First-principles data

When Gd<sub>2</sub>HgS<sub>4</sub> (I-42d) is calculated with HSE, the calculated band gap is 2.0 eV.
We ran the study of a defect (r²SCAN, against HSE06's band edges) on interstitial Ni in LuBi3O6 (R-3) and found that its defect formation energy for a midgap Fermi level, minimized over the allowed atomic chemical potentials is 1.27 eV and its interstitial formation energy at mid-gap (elemental reference) is 1.08 eV.
When a substitutionally disordered alloy of GaAs<sub>0.625</sub>P<sub>0.375</sub> (P6<sub>3</sub>mc) is calculated with HSE, the calculated band gap is 1.7 eV.
When Bi<sub>2</sub>Te<sub>3</sub> (Fddd) is calculated with r²SCAN+rVV10, the average volume per atom is 36 A^3/atom. In experiments on Bi2Te3 (R-3m), the volume is 33.95 Å³/atom (diffraction).
We ran rev-vdW-DF2 on GeI<sub>3</sub> (R-3) and found that its average volume per atom is 42 A^3/atom.
We ran r²SCAN on Co<sub>3</sub>Ni<sub>2</sub>Pt (C2) and found that its total magnetic moment per atom is 1.3 μB/atom.
We ran r²SCAN+rVV10 on gray As and found that its heat of formation is 0.0 eV atom⁻¹. In experiments on As (yellow), the formation enthalpy is 15 kJ/mol (298 K, relative to grey As).
We ran GGA-PBEsol on TeO3 (R-3c) (-1.6% biaxial strain in the (10-10) plane) and found that its static dielectric constant is 14.